DFT results

Task: estimate the r²SCAN result for B3HfTa (Cmcm, orthorhombic).
Answer: computed bandgap 0.00 eV

Task: estimate the r²SCAN result for CSi8Sn (R3m, rhombohedral) (-1.6% uniaxial strain along [11-20]).
Answer: computed bandgap 0.00 eV

Q: What does rVV10 give for Al3La2Pd4Si (P-4m2, tetragonal)?
A: The computed bandgap is 0.00 eV.

Task: estimate the r²SCAN result for BaGaNO (Pca21, orthorhombic).
Answer: computed bandgap 2.25 eV

Q: What does r2SCAN+rVV10 give for MnSiSr (P4/nmm, tetragonal)?
A: The computed bandgap is 0.00 eV.

Q: What does HSE06 give for a disordered solid solution of Cu3Sb0.375As0.625S4 (I-42m, tetragonal)?
A: The computed bandgap is 0.61 eV.

Task: estimate the DD-RSH-CAM with spin-orbit coupling result for Bi7Cs3O9Te3 (P-3, trigonal).
Answer: computed bandgap 2.26 eV

Q: What does HSE06 give for AsBeLi (P4/nmm, tetragonal)?
A: The computed bandgap is 1.56 eV.

Q: What does r²SCAN give for In3N5W (P21, monoclinic)?
A: The computed bandgap is 0.97 eV.

Q: What does r2SCAN+rVV10 give for Bi2CLa6 (Fm-3m, cubic)?
A: The computed bandgap is 0.00 eV.

Task: estimate the PBE0 result for BeHgS2 (R3m).
Answer: computed bandgap 2.55 eV

Task: estimate the HSE06 result for Cs3NpO4(OH)2·3H2O (C2/c).
Answer: computed bandgap 3.83 eV

Q: What does B3PW91 give for Al2GaN3 (P-3m1, trigonal) (at 4 GPa)?
A: The computed bandgap is 4.75 eV.
In the lab, Al2GaN3 (alloy, P63mc) shows a band gap of 4.87 eV (film, optical transmittance and reflectance).

Task: estimate the LDA result for C4H10N2O4 (P212121, orthorhombic) (at 4 GPa).
Answer: computed bandgap 4.69 eV
As measured, C4H10N2O4 (P212121) at ambient pressure has an optical gap of 5.1 eV (single crystal, UV-vis absorbance and diffuse reflectance edge).

Q: What does HSE06 give for C5H3CoN8NaO2 (C2/c)?
A: The computed bandgap is 3.16 eV.

Q: What does r²SCAN give for Na2AlBO4 (I-4)?
A: The computed bandgap is 5.47 eV.

Q: What does HSE12s give for O4SiSn (F-43m, cubic)?
A: The computed bandgap is 5.38 eV.

Q: What does r2SCAN+rVV10 give for BaGa2Se4 (Cccm, orthorhombic)?
A: The computed bandgap is 2.21 eV.

Q: What does HISS give for HfPtSe6Ti (P3m1, trigonal) (remark: doubtful)?
A: The computed bandgap is 0.56 eV.

Task: estimate the HISS result for CuMgY2 (P4/mmm, tetragonal).
Answer: computed bandgap 0.00 eV

Task: estimate the HSE06 result for CdHg2Te5Zn2 (I-4m2, tetragonal).
Answer: computed bandgap 0.91 eV

Task: estimate the PBE0 result for wurtzite zinc sulfide.
Answer: computed bandgap 4.04 eV
As measured, it has a band gap of 3.91 eV (2H, 2 K, gap at Gamma).

Q: What does HSE06 give for Br3Cl4Nb3Se (P3m1, trigonal)?
A: The computed bandgap is 1.67 eV.

Task: estimate the HSE06 result for Be15SiB2C6 (Pmmn).
Answer: computed bandgap 0.69 eV